Calculated properties

| Compound | Symmetry | Method | Remark | Bulk modulus B [GPa] | observed |
|---|---|---|---|---|---|
| O4Pb2Pu | P4/nmm, #129 | r²SCAN+rVV10 | - | 52 | - |
| Ir3Ni | P4/mmm, #123 | PET-OMat-S (machine-learned potential) | - | 294 | - |
| KS2Y | R-3m, #166 | PET-OMAD-S (machine-learned potential) | - | 44 | - |
| luzonite-type Ga3InP4 | P-43m, #215 | DFT-PBEsol | doubtful | 90 | - |
| YNi2Ga2 | I4/mmm | DFT (r2SCAN) | - | 115 | - |
| AsBO3 | Cc, #9 | DFT (r2SCAN) | - | 21 | - |
| BaFeH8Mg2 | P-3m1, #164 | DFT (r2SCAN) | - | 56 | - |
| Al4As2InP3 | R3m, #160 | DFT-PBE | - | 71 | - |
| As2Be2Ca | P-3m1, #164 | DFT-PBEsol | - | 75 | - |
| GaIn3S4 | P3m1, #156 | PBE+D3(BJ) | - | 31 | - |
| alpha-potassium bifluoride | - | r²SCAN+rVV10 | - | 35 | bulk modulus 25.1 GPa (powder) |
| AgNSc3 | Pm-3m, #221 | PET-MAD-S 1.6 (machine-learned potential) | - | 119 | - |